| compound | unit cell volume [Å³], measured |
|---|---|
| PdBe12 (ThMn12 type, I4/mmm, Z = 2) | 224.7 |
| LiI (rock salt, Fm-3m, 8 atoms per cell) | 217.1 |
| Fe7As6O24 (P-1, 37 atoms per cell, 293 K, diffraction) | 447.8 |
| Sr2CrReO6 (Fm-3m, Z = 4, powder, X-ray diffraction) | 477.3 |
| NdHg2 (P-3m1, 3 atoms per cell, diffraction) | 73.31 |
| Ca4Pb6Si6O21Cl2 (nasonite, P63/m, Z = 2) | 1168 |
| BrNO3 (P212121, Z = 4, single crystal, 190 K, single-crystal X-ray diffraction) | 331.8 |
| Cs3Zr7BCl20 (R-3c, hexagonal axes, Z = 6, diffraction) | 4890 |
| ThAu2Si2 (ThCr2Si2 type, I4/mmm, Z = 2, annealed at 500 C, X-ray powder diffraction) | 190.9 |
| Ba2SiS4 (Pnma, 28 atoms per cell, powder X-ray diffraction) | 728.8 |
| Sm2O3 (C2/m, 30 atoms per cell, diffraction) | 449.2 |
| FeCo2O4 (alloy, Fd-3m, 56 atoms per cell, powder XRD) | 560 |
| K2SeO4 (Pnma, 28 atoms per cell, diffraction) | 481.2 |
| ZnCl2 (Pna21, 12 atoms per cell, X-ray diffraction) | 303.6 |
| O2 (β, R-3m, hexagonal axes, Z = 3) | 106.6 |
| Cs4SiSe4 (P-43n, 72 atoms per cell, 293 K, diffraction) | 2831 |
| Ho6Mn23 (Th6Mn23 type, Fm-3m, 116 atoms per cell) | 1899 |
| CsFeF4 (phase II, P4/nmm, Z = 4, diffraction) | 396.6 |
| AmI3O9 (P21/c, 52 atoms per cell, 293 K, diffraction) | 824.1 |
| NH5CdC3O2S (P212121, 52 atoms per cell, 150 K, diffraction) | 509.5 |
| SrNiF4 (Cmc21, 24 atoms per cell, X-ray diffraction) | 321.1 |
| BaBiO3 (R-3, hexagonal axes, Z = 6, diffraction) | 497.3 |
| V2BP3O12 (P63/m, Z = 6, diffraction) | 1263 |
| Rb2NaFeF6 (elpasolite, Fm-3m, 40 atoms per cell) | 605.9 |
| LiB5H2O9 (P21/c, Z = 4, diffraction) | 682.8 |
| BaCu3O4 (Cmmm, 16 atoms per cell, diffraction) | 239.4 |
| Ti3GeC2 (MAX phase, P63/mmc, Z = 2) | 145.9 |
| LiTl (β-brass type, Pm-3m, 2 atoms per cell, 300 K) | 40.39 |
| YPt2 (Fd-3m, Z = 8, diffraction) | 434.8 |
| K2CuPbN6O12 (Fm-3, Z = 4, diffraction) | 1215 |
| U6Co (tetragonal U6Mn-type, I4/mcm, Z = 4) | 559.2 |
| Ni3In2Se2 (R-3m, hexagonal axes, 21 atoms per cell, powder X-ray diffraction) | 360.8 |